First-principles data

Cs3H3S2 [C2/m] by r2SCAN+rVV10 -> E_f -0.78 eV/atom
Ge2Sb2S5, two-dimensional structure, two monolayers stacked with a 180° twist, sulfur above deeper-lying sulfur by r2SCAN+rVV10 -> calculated direct band gap 0.637 eV
hexagonal diamond silicon [P63/mmc] by GGA-PBEsol -> calculated direct band gap 0.967 eV; vs experimental value: Si (phase not stated): smallest direct gap 3.4 eV (4.2 K, at Γ point)
fluorite-type Ga2Au by r²SCAN -> volume 18.9 Å3/atom; vs experimental value: volume 18.57 Å³/atom (diffraction)
AlPO4 [P21] by r²SCAN -> ρ_calc 2.20 g/cc, formation energy ΔE_cp relative to the most competing phases 10 meV per atom, cohesive energy 5.91 eV/atom; vs experimental value: AlPO4 (berlinite, P3121): density 2.618 g/cm³ (calculated from X-ray cell)
CsIO2 [Amm2] by r2SCAN+rVV10 -> net magnetic moment μ 0.00 μ_B/atom
ZrAlCSi [P4/mmm] by MACE-MPA-0 (machine-learned potential) -> stiffness matrix element C44 9.97 GPa, polycrystalline Poisson's ratio ν (Hill average) 0.358
V2Al4O11 [P321] by r2SCAN+rVV10 -> bulk modulus 76 GPa